formula  symmetry  experimental value  functional  result
HgZn2PuO6  P1  -  DFT-HSE06  calculated minimum direct energy gap 2.53 eV
ZnGa2SnN4  I-42m  -  DFT-HSE06  calculated minimum direct energy gap 1.94 eV; calculated Eg^SOC 1.93 eV; ρ 6.37 g/cm^3; formation energy with respect to competing phases 39 meV per atom
Ag4Hg3Sn2Se9  P1  -  DFT-HSE06  calculated minimum direct energy gap 1.00 eV; calculated Eg^SOC 0.95 eV; calculated minimum direct band gap with spin-orbit coupling 0.95 eV
BeVF4  Cmcm  -  DFT-HSE06  calculated minimum direct energy gap 4.63 eV
Zn4(C2O4)(PO4)2·2H2O  P2_1/c  -  DFT-HSE06  calculated minimum direct energy gap 5.38 eV; calculated Eg^SOC 5.31 eV
Ca2SnTe3  P-3m1  -  DFT-HSE06  calculated minimum direct energy gap 1.76 eV; calculated Eg^SOC 1.56 eV; calculated minimum direct band gap with spin-orbit coupling 1.56 eV
C2H2BrN3  Pbca  -  DFT-HSE06  calculated minimum direct energy gap 5.90 eV; calculated Eg^SOC 5.89 eV
Ga2VO4  Imma  -  DFT-HSE06  calculated minimum direct energy gap 0.87 eV
Gd2O2Se  P6_3/mmc  Gd2O2Se (P-3m1): band gap 3.6 eV (powder)  DFT-HSE06  calculated minimum direct energy gap 3.12 eV
Na3InCr2Se6  C2/m  -  DFT-HSE06  calculated minimum direct energy gap 2.06 eV
rhombohedral GaMo4Se8  -  -  DFT-HSE06  calculated minimum direct energy gap 1.14 eV
CuGa3As2Se2  P-4m2  -  DFT-HSE06  calculated minimum direct energy gap 1.04 eV; calculated Eg^SOC 0.96 eV
K2LiCrH6  P-3m1  -  DFT-HSE06  calculated minimum direct energy gap 4.76 eV
SrV6O11  Cc  -  DFT-HSE06  calculated minimum direct energy gap 1.49 eV
CaMg3SiN4  I41/a  -  DFT-HSE06  calculated minimum direct energy gap 3.90 eV; calculated Eg^SOC 3.70 eV
Rb2Ga2Si3O10  C2  -  DFT-r2SCAN  calculated minimum direct energy gap 5.09 eV
spinel ZnCr2S4  Fd-3m  -  DFT-HSE06  calculated minimum direct energy gap 1.81 eV
Li2Cr(AsO4)(CO3)  P2_1/m  -  DFT-HSE06  calculated minimum direct energy gap 4.91 eV
Li6TlIrO6  R-3m  -  DFT-r2SCAN  calculated minimum direct energy gap 0.35 eV; calculated Eg^SOC 0.32 eV
ordered Mg0.25Zn0.75S  P-43m  Mg0.25Zn0.75S (alloy, P63mc): band gap 3.95 eV (film, 300 K, optical transmission)  DFT-HSE06  calculated minimum direct energy gap 3.62 eV
K4Cu3O6  C2/m  -  DFT-HSE06  calculated minimum direct energy gap 0.86 eV
C16H13Cl2FN2OS  P-1  -  DFT-HSE06  calculated minimum direct energy gap 3.32 eV; calculated Eg^SOC 3.29 eV
RbGdP2S6  P-1  -  DFT-HSE06  calculated minimum direct energy gap 3.49 eV
Rb2InGe4As7  Cm  -  DFT-HSE06  calculated minimum direct energy gap 0.09 eV